Simulation summary

α-GeTe, (112̄0) biaxial strain, ε_∥ = +3%, ε_⊥ = 0 | PBEsol | wavenumber of the lowest-lying optical phonon at the Brillouin zone centre (negative if imaginary): 77.37 cm⁻¹
ZrS₂, sheet | HSE06@PBE | calculated E_g^dir: 2.896 eV
monoclinic Nb₆C₅ | PBE | crystal density: 7.61 g/cc | energy relative to competing phases: -76 meV/atom | energy of cohesion: 8.01 eV atom⁻¹ | N(E_F): 0.38 per eV per atom
Fe₂Ga₂GeN₅ (P1) | r²SCAN | crystal density: 5.74 g/cc | energy of cohesion: 4.58 eV atom⁻¹
L12 CrPt3 (Pm-3m) | PBE | highest magnetic moment on any atom: 2.74 μB | volume magnetization μ_0M: 0.52 T | magnitude of the spin polarization at the Fermi level: 57 % | energy by which FM order is favored over the best competing order: 27 meV per magnetic atom [expt.: ordered moment = 2.22 μB (for Cr, 300 K, ordered alloy), saturation moment per atom = 0.545 μB (Cu3Au type, 0 K, ordered state)]
L12 CrNi₃ | r²SCAN | crystal density: 8.62 g/cc | energy of cohesion: 4.34 eV atom⁻¹ | N(E_F): 1.03 per eV per atom
Rb₂AuBrF₈ (Immm) | r²SCAN+rVV10 | formation energy: -1.88 eV atom⁻¹
CsPb2SnO6 (C2/m) | r²SCAN | formation energy: -1.31 eV atom⁻¹
Ni2Mn3V3O12 (P1) | r²SCAN+rVV10 | crystal density: 5.34 g/cc | energy relative to competing phases: 38 meV/atom | energy of cohesion: 5.64 eV atom⁻¹
HgWO4 (I41/a) | r²SCAN+rVV10 | volume: 12.8 Å3/atom [expt.: HgWO4 (C2/c): volume = 13.47 Å³/atom (295 K, diffraction)]
double perovskite Ba₂LuNbO₆ | r²SCAN | crystal density: 7.19 g/cc | energy relative to competing phases: -85 meV/atom | energy of cohesion: 6.60 eV atom⁻¹
Ca2TeSe (P4/mmm) | LDA | isotropic shear modulus μ (Hill approximation): 31.40 GPa | Hill-averaged Young's modulus: 77.73 GPa | highest phonon frequency at q = 0 for the cell used in the calculation: 224.6 cm⁻¹ | E_mix (ref. CaSe and CaTe, both Fm3̄m): 47.56 meV/atom | Voigt-Reuss-Hill Poisson ratio ν_VRH: 0.238 | longitudinal wave speed c_L in a polycrystal: 4.583 km/s
Hf₂CO (P3̄m1), lattice fixed to that of Hf₂CN | PW91 | D(E) averaged from about 0.2 eV below to about 0.2 eV above E_F: 0.234 states/eV per atom | average electron speed at the Fermi level: 4.128 10⁵ m/s
Ba₄SO₃ (Pm3̄m) | LDA | formation energy: -2.45 eV atom⁻¹
Tl₂FeBrF₄ (P4/mmm) | r²SCAN | minimum energy separation to the next conduction band for states near the CBM: 0.15 eV | closest approach in energy of the top valence band to the next lower band around the VBM: 0.00 eV
Ba2HoSbO6 (Fm-3m) | r²SCAN (remark: 4f moments left out) | net magnetization: 0.00 Bohr magnetons per atom